First-principles data

- KVP2O7 [P21/c]: r2SCAN+U density of states effective mass for electrons 6.3 m_0, NC (300 K) 3.9e+20 cm^-3, energy of the next same-spin conduction band above the lowest conduction band 0.00 eV, separation between the spin-up and spin-down conduction band minima 1.28 eV, hole effective mass 40 m_0, valence-band density-of-states effective mass 13 m_0
- orpiment (arsenic trisulfide), -3.6% uniaxial strain along [001]: HSE06+D3(BJ) calculated Eg (direct) 2.995 eV; vs experiment: unstrained As2S3 (phase not stated): smallest direct gap 2.9 eV (single crystal, optical absorption and reflectivity)
- Sr4Cu2O7 [C2/m, No. 12], temperature: 300: hybrid DFT (HSE06) largest eigenvalue of the κl tensor at 300 K (HSE06 + BTE) 2.43 W/(m K), isotopically pure mean κL at 300 K (HSE06, BTE) 2.12 W/(m K), Γ_4ph/Γ_total of heat-carrying modes (300 K, BTE, HSE06) 7.1 %, phonon mean free path at 50% cumulative lattice thermal conductivity at 300 K (BTE, HSE06) 19.0 nm, lattice thermal conductivity κa at 300 K (Boltzmann transport, HSE06 hybrid functional) 1.98 W/(m K), bb component of the lattice thermal conductivity tensor at 300 K (BTE with HSE06 force constants) 1.94 W/(m K)
- CF-type monocalcium aluminate: DFT (r2SCAN) rigidity modulus 137 GPa, E-modulus 337 GPa, ν 0.23, volumetric mass density 3.99 g/cm^3, K 205 GPa, AU 0.07; vs experiment: CaAl2O4 (monoclinic, P21/c): density 2.95 g/cm³
- ZnInAlSe4 [I-4, No. 82]: r2SCAN and r2SCAN+rVV10 refractive index n⊥ for polarisation normal to c 2.498, n (E ∥ c) 2.493
- YRh3Ge2 [P6/mmm, No. 191]: DFT (r2SCAN) (remark: metallic, and in good metals electrons carry most of the heat) K/G 1.83, longitudinal speed of sound 5.79 km/s, shear wave velocity 3.25 km/s, Debye sound velocity vD 3.62 km/s, Debye temperature 421 K, theoretical minimum κL 1.0 W/(m K)
- CsNbTeO6 [P312, No. 149]: DFT (r2SCAN) static relative permittivity 11
- ZnAl2 [Cmcm]: DFT (r2SCAN) average interband ε2 from 800 to 2500 nm 123.9, ⟨σ_abs⟩/V over the 700–1350 nm band for a small sphere in H₂O 0.6 μm² per μm³, ⟨σ_abs⟩/V over the 400–700 nm band for a small sphere in H₂O 2.1 μm² per μm³
- CuMnO2 [C2/m, No. 12]: DFT (r2SCAN) B0 129 GPa; vs experiment: bulk modulus 116 GPa (monoclinic distorted delafossite, powder, synchrotron XRD in diamond anvil cell)
- Rb3Rh2Br9 [P63/mmc, No. 194], at 300 K: r2SCAN+rVV10 frequency ω at which the normalized cumulative κL reaches 50% 20 cm^-1, frequency ω at which the normalized cumulative κL reaches 90% 59 cm^-1
- Sc6SiGeC2 [Fm-3m], -1.6% biaxial strain in the (001) plane: hybrid DFT (HSE06) calculated energy gap 0.0 eV
- La3Hg13 [Amm2, No. 38]: DFT (PBEsol) net spin moment 0.0 μB per atom
- post-perovskite NaCoF3: r2SCAN+U density of states effective mass for electrons 34 m_0, NC (300 K) 4.9e+21 cm^-3, energy of the next same-spin conduction band above the lowest conduction band 0.91 eV, hole effective mass 12 m_0, valence-band density-of-states effective mass 16 m_0, effective density of states for holes at T = 300 K 1.7e+21 cm^-3
- K6SbF12 [R-3, No. 148]: DFT (r2SCAN) formation energy per atom -2.7 eV per atom
- C10H21NO7Zn [P-1, No. 2]: hybrid DFT (HSE06) calculated minimum vertical gap between the valence and conduction bands 6.66 eV, calculated band gap with SOC 6.58 eV
- SrTi2H6 [P63/mmc]: DFT (r2SCAN) highest magnetic moment on any atom 0.84 μB, magnetization 0.00 T, absolute DOS spin polarization at EF 0.00 %